Calculated properties

With r2SCAN+rVV10, we obtain for Sn₃BiTe₆ (P2₁/m, monoclinic) a convex hull distance ΔE_hull of 44 meV per atom, a cohesive energy (E_coh) of 3.00 eV per atom, a density of states at the Fermi level of 0.24 per eV per atom, a Sommerfeld constant without mass enhancement of 5.6 mJ/(mol K²), a theoretical density of 6.48 g/cm^3 and a formation energy with SOC of -0.177 eV per atom.

With DFT-r2SCAN, we obtain for Zn₄Au₃Pd (Pmma, orthorhombic) a convex hull distance ΔE_hull of 7 meV per atom, a cohesive energy (E_coh) of 2.85 eV per atom, a density of states at the Fermi level of 0.26 per eV per atom, a Sommerfeld constant without mass enhancement of 4.88 mJ/(mol K²), a theoretical density of 13.11 g/cm^3 and a formation energy with SOC of -0.321 eV per atom.

Calculations on CuMnTe2 (P-4m2) with r2SCAN+rVV10 yield a convex hull distance ΔE_hull of 71 meV per atom, a cohesive energy (E_coh) of 3.41 eV per atom, a density of states at the Fermi level of 0.38 per eV per atom, a Sommerfeld constant without mass enhancement of 3.60 mJ/(mol K²), a theoretical density of 5.69 g/cm^3 and a formation energy with SOC of -0.254 eV per atom.

With DFT-r2SCAN, we obtain for Mo₄V₃Ta₂ (C2/m, monoclinic) a convex hull distance ΔE_hull of 92 meV per atom, a cohesive energy (E_coh) of 5.90 eV per atom, a density of states at the Fermi level of 0.87 per eV per atom, a Sommerfeld constant without mass enhancement of 18.45 mJ/(mol K²), a theoretical density of 10.81 g/cm^3 and a formation energy with SOC of -0.078 eV per atom.

Calculations on Re₃UCs₂O₁₂ (R3̄m, rhombohedral) with r2SCAN+U yield a convex hull distance ΔE_hull of 96 meV per atom, a density of states at the Fermi level of 0.33 per eV per atom, a Sommerfeld constant without mass enhancement of 14.0 mJ/(mol K²), a theoretical density of 7.31 g/cm^3 and a density of states at the Fermi level with spin-orbit coupling of 0.36 per eV per atom.

Calculations on Ga₃In₅Ba₂ (P4̄m2, tetragonal) with DFT-r2SCAN yield a convex hull distance ΔE_hull of 20 meV per atom, a cohesive energy (E_coh) of 2.95 eV per atom, a density of states at the Fermi level of 0.22 per eV per atom, a Sommerfeld constant without mass enhancement of 5.1 mJ/(mol K²) and a theoretical density of 6.47 g/cm^3.

Experimentally, PbNb3 (Pm-3n) has a formation enthalpy of -41.6 kJ/mol (high-temperature direct synthesis calorimetry). With DFT-r2SCAN, we obtain for A15 PbNb₃ a convex hull distance ΔE_hull of 34 meV per atom, a cohesive energy (E_coh) of 5.50 eV per atom, a density of states at the Fermi level of 1.49 per eV per atom, a Sommerfeld constant without mass enhancement of 14.04 mJ/(mol K²), a theoretical density of 10.53 g/cm^3 and a formation energy with SOC of 0.024 eV per atom.

Measurements on SnNi2U2 (P4/mbm) find a Sommerfeld coefficient of 187 mJ/(mol K²) (from 7 to 17 K, from the heat capacity, on a single crystal). Calculations on SnNi₂U₂ (P4/mbm, tetragonal) with DFT-r2SCAN yield a convex hull distance ΔE_hull of 67 meV per atom, a cohesive energy (E_coh) of 4.97 eV per atom, a density of states at the Fermi level of 0.80 per eV per atom, a Sommerfeld constant without mass enhancement of 9.40 mJ/(mol K²), a theoretical density of 12.02 g/cm^3 and a formation energy with SOC of -0.300 eV per atom.

With DFT-r2SCAN, we obtain for Ga₂Pd₇Sc (I4/mmm, tetragonal) a convex hull distance ΔE_hull of 49 meV per atom, a cohesive energy (E_coh) of 4.52 eV per atom, a density of states at the Fermi level of 0.19 per eV per atom, a Sommerfeld constant without mass enhancement of 4.4 mJ/(mol K²) and a theoretical density of 9.61 g/cm^3.

With DFT-r2SCAN, we obtain for Pt₃NiSr₂Si₄ (P4̄m2, tetragonal) a convex hull distance ΔE_hull of 52 meV per atom, a cohesive energy (E_coh) of 5.27 eV per atom, a density of states at the Fermi level of 0.46 per eV per atom, a Sommerfeld constant without mass enhancement of 10.9 mJ/(mol K²), a theoretical density of 8.64 g/cm^3 and a formation energy with SOC of -0.865 eV per atom.

With r2SCAN+U+rVV10, we obtain for Cu₄RbCl₇ (Pmn2₁, orthorhombic) a convex hull distance ΔE_hull of 19 meV per atom, a density of states at the Fermi level of 0.14 per eV per atom, a Sommerfeld constant without mass enhancement of 3.8 mJ/(mol K²) and a theoretical density of 3.55 g/cm^3.

With DFT-r2SCAN, we obtain for AlThLiSi₂ (I4̄m2, tetragonal) a convex hull distance ΔE_hull of 0.0 meV per atom, a cohesive energy (E_coh) of 4.59 eV per atom, a density of states at the Fermi level of 0.32 per eV per atom, a Sommerfeld constant without mass enhancement of 3.70 mJ/(mol K²), a theoretical density of 5.79 g/cm^3 and a formation energy with SOC of -0.497 eV per atom.